First-principles data

[r2SCAN meta-GGA] rhombohedral bismuth selenide [R3̄m, no. 166]: cell volume per atom = 30.3 Å3/atom [experiment: volume 28.38 Å³/atom (diffraction)]
[DFT-LDA] MgSeS [Cm, no. 8]: cell volume per atom = 21.7 Å3/atom
[r2SCAN meta-GGA] HfMnP [Pnma, no. 62]: cell volume per atom = 14.3 Å3/atom
[r2SCAN meta-GGA] TbTiTaN₄ [Pnma, no. 62]: cell volume per atom = 11.6 Å3/atom
[vdW-DF-cx] rubidium hexachlorozirconate [R3̄, no. 148]: cell volume per atom = 27.6 Å3/atom [experiment: Rb2ZrCl6 (Fm-3m): volume 29.29 Å³/atom (diffraction)]
[r2SCAN meta-GGA] Cs₂KCo(CN)₆ [P2₁/c, no. 14]: cell volume per atom = 21.4 Å3/atom
[r2SCAN meta-GGA] Pt₃Si₂ [R3̄c, no. 167]: cell volume per atom = 15.5 Å3/atom
[MACE-MPA-0 (machine-learned potential)] ScCsSe₂O₈ [P3̄m1, no. 164]: cell volume per atom = 19.9 Å3/atom